Crystal  Symmetry  Case  observed  Functional  Remark  Calculated minimum direct band gap [eV]
rock-salt PbSe  Fm-3m  -  smallest direct gap = 0.29 eV (rocksalt, 300 K, direct)  GLLB-SC  -  0.808
In2GaAs3  P3m1  on the lattice of In2GaP3  -  PBEsol  doubtful: the gap is so narrow that the bands may be crossed or inverted  0.116
vacancy-ordered double perovskite Cs2PtI6  -  -  optical gap = 1.3 eV (powder, UV-vis-NIR with integrating sphere)  GLLB-SC  -  1.162
BaSrZr2O6  Pmm2  -1.5% biaxial strain in the (001) plane  -  HSEsol  -  5.196